compound	symmetry	case	method	result	expt.
C<sub>8</sub>Cl<sub>2</sub>Co<sub>2</sub>Y<sub>5</sub>	Pm	-	DFT-PBE	density 4.34 g/cm³; energy above competing phases 55 meV/atom; cohesive energy 6.32 eV/atom; states at Fermi level 0.33 per eV per atom	-
Cl<sub>6</sub>CsMnTl	F-43m	-	PBE+U	calculated band gap 0.00 eV	-
RbScSi	P4/nmm	-	DFT (r2SCAN)	volume 31.8 Å³ per atom	-
Sr2BeN2	I4/mmm	-	r²SCAN+rVV10	density 4.13 g/cm³; energy above competing phases -36 meV/atom; cohesive energy 4.51 eV/atom	-
monoclinic AsNaO6Rh2	C2/m	-	DFT (r2SCAN)	density 5.19 g/cm³; energy above competing phases -10 meV/atom; cohesive energy 4.46 eV/atom	-
KF	Fm-3m	+2% uniaxial strain along [001]	revPBE+D3(BJ)	energy relative to the unstrained cell 1.458 meV/atom; uniaxial stress, positive in tension 1.191 GPa	-
MoO<sub>6</sub>Te	Pmn2<sub>1</sub>	+1% biaxial strain in the (010) plane	rev-vdW-DF2	volume 12.3 Å³ per atom	-
TaSnS4	P2/m	sheet, 1 layer	PBE+D3(BJ)	cleavage energy 0.41 J/m²	-
CPTa<sub>2</sub>	P6<sub>3</sub>/mmc	-	DFT (r2SCAN)	volume 13.5 Å³ per atom	-
BeGeN<sub>2</sub>	Pmc2<sub>1</sub>	-	r²SCAN, with polar phonons by Feynman's polaron	mass of the electrons' large polaron 0.339 mₑ; mass of the holes' large polaron 1.341 mₑ	-
strontium copper borate (SrCu<sub>2</sub>(BO<sub>3</sub>)<sub>2</sub>)	I4/mcm	-	DFT (r2SCAN)	volume 12.3 Å³ per atom	volume 12.25 Å³/atom (diffraction)
NbVBr2Cl2	P2/c	-	r²SCAN+U+rVV10	calculated least direct gap 1.57 eV	-
BaO<sub>4</sub>Ra<sub>3</sub>Si<sub>2</sub>	P2<sub>1</sub>/m	-	DFT (r2SCAN)	density 6.43 g/cm³; cohesive energy 5.01 eV/atom	-
F<sub>3</sub>H<sub>2</sub>P	P1	-	r²SCAN+D4	energy above competing phases -6 meV/atom	-
ordered Hf<sub>0.75</sub>Zr<sub>0.25</sub>NCl	Cm	freestanding sheet, 2 layers	SevenNet-l3i5+D3(BJ) (machine-learned potential)	cleavage energy 0.33 J/m²	-
Ag<sub>3</sub>ITe	Pmmn	-	r²SCAN+rVV10, averaged at 300 K	mean hole mass 0.54 mₑ	-
Be<sub>2</sub>Nb	P6<sub>3</sub>/mmc	-	DFT (r2SCAN)	energy of formation -0.22 eV per atom	Be2Nb (Fd-3m): formation enthalpy -61.09 kJ/mol (298.15 K)
B<sub>3</sub>TiV	Cmcm	-	DFT (r2SCAN)	density 5.02 g/cm³; energy above competing phases 21 meV/atom; cohesive energy 6.60 eV/atom; states at Fermi level 0.15 per eV per atom	-
sodium metaphosphate (NaPO<sub>3</sub>)	C2/c	-	DFT (r2SCAN)	volume 11.8 Å³ per atom	NaPO3 (P21/c): volume 13.00 Å³/atom (diffraction)
ordered CsHg<sub>0.5</sub>Cd<sub>0.5</sub>Cl<sub>3</sub>	Fm-3m	-	hybrid DFT (HSE06)	calculated band gap 1.74 eV	-
ScLiSTe	Pmm2	-	DFT-PBEsol	calculated band gap 0.00 eV	-
CrVO4	Cmmm	-	r²SCAN+U	density 4.78 g/cm³; energy above competing phases 83 meV/atom; states at Fermi level 0.27 per eV per atom	-
F<sub>3</sub>TlYb	Pm-3m	-	r²SCAN+rVV10	volume 17.9 Å³ per atom	-
NbW3	Fm-3m	-	DFT-PBEsol	density of states within about 0.4 eV of the Fermi level 0.414 states/eV per atom; shear modulus (Hill average) 131.1 GPa; Young's modulus (Hill average) 341.9 GPa; highest zone-centre vibration of the computed cell 247.0 cm⁻¹; energy of mixing from Nb and W in the Im-3m structure -67.55 meV/atom; Poisson's ratio (Hill average) 0.304	-